Computed values

compound; symmetry; system; functional; remark; result; experiment
TbErAg2Se4; Cmm2; point defect F_Se, site 4d at 0.2 0 0.72; r2SCAN with HSE06 band edges; further charges may be stable; "ZPL position for hole capture by a center of charge -1 1.63 eV; reorganization energy for hole capture by the q = -1 defect 0.44 eV; avg. phonon energy (h⁺ capture at q = -1) 19 meV; HR factor S, lower limit (h⁺ capture, charge state -1) 23.3; classical hole capture barrier (q = -1) 0.79 eV; vertical emission energy for radiative hole capture by the -1 state 1.18 eV"; -
PdAlCr4S8; I-4m2; -; r2SCAN; -; "Pd RMS displacement per axis at 0 K 0.041 Å; Al RMS displacement per axis at 0 K 0.050 Å; Cr RMS displacement per axis at 0 K 0.042 Å; S RMS displacement per axis at 0 K 0.048 Å"; -
titanium triselenide (TiSe3); P21/m; -; vdW-DF3-opt2; -; D(E) averaged from about 0.4 eV below to about 0.4 eV above EF 0.202 states/eV per atom; -
CeWO4; C2/c; -; PBEsol; -; formation energy from the elements -2.66 eV atom⁻¹; -
cesium europium bromide (CsEuBr3); Pnma; (010) face, terminated by a half layer of CsBr, with Br beneath, from the bulk band edges; r2SCAN+rVV10; -; CBM depth below vacuum 1.39 eV; -
Ba2SnSbAs; P21/m; -; r2SCAN+rVV10; -; "rate of change of the band gap with pressure 39.7 meV/GPa; calculated ∂Eg/∂(ln V) -1.18 eV; calculated hydrostatic deformation potential of the lowest direct gap (dE/d ln V) -1.12 eV; bulk modulus B 29.7 GPa"; -
lithium monosilicide (LiSi); I41/a; -; r2SCAN with spin–orbit coupling; The undoped crystal's own electrons and holes change the coefficient by 10 μV/K or more up to 10¹⁹ per cm³ at 300 K, up to 10²⁰ at 600 K and up to 10²⁰ at 900 K, and the second set's often at heavier doping and lower temperature too. Those values, of which some even have their sign reversed, hang on the gap, and on giving electrons and holes the same relaxation time. r2SCAN usually makes a gap too narrow. HSE06 gives these bands a gap of 0.23 eV; "S (undoped, 300 K) -60 μV/K; S (undoped, 600 K) -38 μV/K; S (undoped, 900 K) -26 μV/K"; -
Ba8In8O19; Cm; point defect V_O, site 4b at 0.22 0.11 0.26, in the growth that favours it most; r2SCAN with HSE06 band edges; "further charges may be stable; Its formation energy is below zero at every Fermi level, so either the crystal takes up this defect in bulk, or a competing phase that would limit it isn't listed"; formation energy (EF = Eg/2) -0.12 eV; -
Fe4Pt5Ni; P4/mmm; point defect Mn_Pt (site 3 of 3), 20% Mn; BLYP; -; "D(E) averaged from about 0.4 eV below to about 0.4 eV above EF 1.022 states/eV per atom; DOS spin polarization near EF -24.94 %; total spin moment per cell 16.81 μB; maximum local spin moment 3.226 μB"; -
ZrPt7Si2; I4/mmm; -; r2SCAN; -; bulk modulus B 234 GPa; -
Y2CoCuGe4; Amm2; -; r2SCAN; -; "average QTAIM charge of Y 1.71 e; average QTAIM charge of Co -0.55 e; average QTAIM charge of Cu -0.45 e; average QTAIM charge of Ge -0.60 e"; -
Sr3Ag2Au9; Immm; -; r2SCAN; -; "lightness (L*) 80; a* (CIELAB colour) 3; b* coordinate in CIELAB colour space 11; colour coordinate C* (CIELAB) 12"; -
Bi2Cu2O2SeS; P4mm; -; r2SCAN; -; calculated band gap 0.69 eV; BiCuOS0.5Se0.5 (alloy, P4/nmm): band gap 0.89 eV (infrared diffuse reflectance)
AgMg2F5; Cmcm; at 300 K; r2SCAN; -; "κph ∥ a 4.4 W m-1 K-1; κph ∥ b 3.1 W m-1 K-1; lattice thermal conductivity κl in the c direction 3.4 W m-1 K-1"; -
Er2Al; Pnma; -; r2SCAN; -; "stiffness matrix element C11 102 GPa; stiffness matrix element C12 31.5 GPa; stiffness matrix element C13 31.6 GPa; stiffness matrix element C22 112 GPa; stiffness matrix element C23 56.5 GPa; stiffness matrix element C33 95.1 GPa"; -
BaIn2Te4; P4/nbm; (101) face, 10.9 Å film; HSE06; -; calculated Eg^dir 1.857 eV; -
Na2SrCaSb2; P-4m2; 4 + 4 superlattice; PET-MAD-S 1.6 (machine-learned potential); -; volume 34.9 Å³ per atom; -
Na2Fe(HPO3)2; Pnma; -; r2SCAN+U; -; "E_above_hull 0.0 meV per atom; density ρ 2.87 g/cm^3"; -
Sr2GeO3; Pbcn; -; r2SCAN; -; volume 16.7 Å³ per atom; -
BaScGeF; P4/nmm; on the lattice of BaScSiF; HSE06; -; calculated band gap 1.39 eV; -
ordered Hf0.5Zr0.5O2; P-4m2; -; r2SCAN; -; "Pugh ratio (K/G) 3.08; vl 5.82 km s⁻¹; transverse acoustic velocity 2.77 km s⁻¹; average elastic wave velocity vm 3.12 km s⁻¹; Debye temp. 415 K; κ_min 1.3 W m-1 K-1"; -
Cs4GeTe6; P21/c; -; r2SCAN+rVV10; -; "shortest Ge–Te bond length 2.56 Å; shortest Te–Te bond length 2.76 Å; shortest Cs–Te bond length 3.78 Å"; -
PtGa2/4H-SiC(000-1) contact; -; -; r2SCAN; -; energy per unit interface area 1.63 J m⁻²; -
BaCrHfO6; P-1; no spin; r2SCAN; -; calculated lowest direct bandgap 2.18 eV; -